Calculated properties

PBEsol predicts that V6Mo3Mn2Cr in Cmmm has a bulk elastic modulus of 245 GPa.
r2SCAN predicts that the 119Sn Mössbauer spectrum of Ti4SnC3 in P63/mmc has an isomer shift (IS) at the Sn site relative to CaSnO3 or SnO2 of 2.03 mm/s, a quadrupole splitting ΔEQ of Sn of 2.36 mm/s, a Vzz at the Sn nucleus of -28.5 ×10²¹ V/m² and a Sn quadrupolar asymmetry parameter ηQ of 0.00.
r2SCAN predicts that W3CrO12 in Cm (+3% isotropic strain within the (001) plane) has an atomic volume of 14.1 Å³/atom.
PBEsol predicts that Sn5S4Se in I4/m has a heat of formation of -0.45 eV/atom.
PBEsol+SOC gives GdCo2Ge2 in I4/mmm (remark: not the ground state) a DOS near EF (about ±0.2 eV) of 0.704 states/eV per atom, a largest local spin magnetic moment μ_spin of 6.749 Bohr magnetons and a maximum absolute local orbital moment of 0.043 Bohr magnetons.
HSE06 gives CeHg in Pm-3m a calculated band gap of 0.00 eV.
RPA+ on HSE06's orbitals gives As migration by the interstitial mechanism in GaN (wurtzite, charge +3) (remark: this method missed its lab check) an energy barrier for diffusion within the (0 0 1) plane of 1.11 eV.
r²SCAN + spin-orbit coupling predicts that FeSbS in P21/c (remark: The undoped crystal's own electrons and holes change the coefficient by 10 μV/K or more up to 10¹⁸ per cm³ at 600 K and up to 10²⁰ at 900 K, and the second set's often at heavier doping and lower temperature too. Those values, of which some even have their sign reversed, hang on the gap, and on giving electrons and holes the same relaxation time. r2SCAN usually makes a gap too narrow) has an undoped thermopower S at 600 K with relaxation time inversely proportional to the DOS of 132 μV K⁻¹ and an undoped thermopower S at 900 K with relaxation time inversely proportional to the DOS of -95 μV K⁻¹.
optB86b-vdW predicts that Cs3Bi2Br9 in P-3m1 has a heat of formation of -1.29 eV/atom.
Experimentally, YbAu3 (Pmmn) has a volume of 18.70 Å³/atom (diffraction). r2SCAN predicts that YbAu3 in Pmmn has an atomic volume of 19.6 Å³/atom.
r²SCAN+rVV10 gives LaGaBi2 in P6/mmm (remark: metallic, and in good metals electrons carry most of the heat) a B/G of 1.71, a longitudinal elastic wave velocity (vl) of 3.43 km/s, a sound velocity vT (shear mode) of 1.97 km/s, an average sound velocity of 2.19 km/s, a characteristic Debye temperature Θ of 212 K and a κph,min of 0.43 W m⁻¹ K⁻¹.
r2SCAN predicts that Ti7Bi3 in C2/m has a heat of formation of -0.14 eV/atom.
r2SCAN predicts that NiRhSn2 in P-3m1 has a bulk elastic modulus of 134 GPa.
r2SCAN predicts that Ti3Mn4Si4 in Immm has a resistivity × MFP, worst axis of 44.6 ×10⁻¹⁶ Ω m².
r2SCAN predicts that Ba2SeH2 in I4/mmm (+0.5% isotropic strain within the (100) plane) has a lowest zone-centre optic mode frequency (negative when imaginary) of 71.05 cm^-1.
HSE06 predicts that a Cd monovacancy (VCd) in ordered CdSe0.75S0.25 in Pmn21 (2a site at (0, 0.16, 0)) (remark: further charges may be stable) has a transition level (+2/0) above Ev of 0.60 eV, a transition level (+2/0) below Ec of 1.12 eV, a transition level (0/−2) above Ev of 0.87 eV and a transition level (0/−2) below Ec of 0.86 eV.
r2SCAN predicts that SrCa2IrO5 in Immm has a convex hull distance ΔE_hull of 52 meV atom⁻¹, a cohesive energy (E_coh) of 5.46 eV/atom and a mass density of 6.03 g/cm³.
In the lab, unstrained ZnO (phase not stated) shows a band gap of 3.2 eV (near room temperature). PBEsol gives ZnO in R3m (-3% equibiaxial strain in (10-10), other strain components zero) a calculated band gap of 0.68 eV.
r²SCAN+rVV10 gives orthorhombic Ca3AsN(100) on top of cubic Ca3PN(110) an interfacial work of separation of 2.01 J/m^2, a minimum atom–atom distance between film and substrate of 2.36 angstrom and an interface dipole of -0.0432 eV.
r²SCAN+rVV10 shifted to the HSE06 gap predicts that MgAu2F8 in C2/m has a photon energy at which the direct absorption coefficient reaches 1 μm⁻¹ of 3.96 eV, a calculated energy difference ΔE (absorption onset minus band gap) of 0.28 eV, a photon energy at which the direct absorption coefficient reaches 10 μm⁻¹ of 5.99 eV, a direct absorption coefficient at 589 nm of 0.00 per μm and a η_max of an ideal 0.5 μm thick solar cell (direct transitions only) of 0.2 %.
PBEsol gives InAl4N5 in I-4m2 (remark: without LO-TO splitting) a highest-frequency Γ mode without LO–TO splitting of 800 cm^-1.
r2SCAN predicts that NdAuSb in P63/mmc has a shear modulus μ of 38.2 GPa, an E of 98.1 GPa, a transverse contraction ratio of 0.28, a mass density of 9.89 g/cm³, a bulk modulus of 72.9 GPa and a universal anisotropy of 0.35.
r2SCAN predicts that L10 NiPt (at T = 600 K) has a Λ_median of heat-carrying phonons of 5.9 nm, a median speed of heat-carrying phonons of 2.1 km/s and a median phonon lifetime (heat-carrying modes) of 2.7 ps.
PBEsol + spin-orbit coupling predicts that ScZrSnC in P63mc has a ρ (I ∥ a) at 300 K of 10 micro-ohm cm and a ρc(300 K) of 170 micro-ohm cm.
r2SCAN predicts that Nb2Se3 on a Si(111) substrate has an interfacial energy of 0.79 J/m^2.
HISS predicts that neutral interstitial Te (Te_i) in TeSe2 in C2 (calculated in a cell of 24 atoms) has a calculated width of the largest electronic gap close to EF of 1.185 eV and a calculated occupied-unoccupied gap of 1.185 eV.
HSEsol+SOC gives Ag2HgSiSeTe3 in Cm a lowest zone-centre optic mode frequency (negative when imaginary) of 22.61 cm^-1.
r2SCAN predicts that HfV6Ge6 in P6/mmm has a Fermi-level DOS projected onto Hf 5d orbitals (per eV per Hf atom) of 0.17, a Fermi-level DOS projected onto V 3d orbitals (per eV per V atom) of 0.73, a Fermi-level DOS projected onto Ge 4s orbitals (per eV per Ge atom) of 0.007 and a Fermi-level DOS projected onto Ge 4p orbitals (per eV per Ge atom) of 0.079.
SevenNet-0 (machine-learned potential) gives HfRhIrSn in F-43m a lowest zone-centre optic mode frequency (negative when imaginary) of 56.45 cm^-1.
r2SCAN predicts that Ti2SnP in R3m has a resistivity × MFP, worst axis of 29.0 ×10⁻¹⁶ Ω m².
r2SCAN gives CaCo2In3 in Cmcm an electronic DOS at the Fermi energy of 0.39 per eV per atom.
CCSD(T) embedded in RPA+ predicts that Cl migration by the interstitial mechanism in AlN (wurtzite, charge -1) (remark: r2SCAN's barrier changed by +0.32 eV from the smaller supercell to the larger, so it may not be converged in the cell's size; r2SCAN's value in the smaller cell, where this and the later corrections are taken, differs from the larger cell's by 0.33 eV; this method missed its lab check) has an energy barrier for diffusion within the (0 0 1) plane of 1.21 eV.